For lutetium, the first electron affinity is 0.24 eV. The element hafnium has a first electron affinity of 0.18 eV. The first electron affinity of tantalum is 0.33 eV. Tables give the first electron affinity of tungsten as 0.82 eV.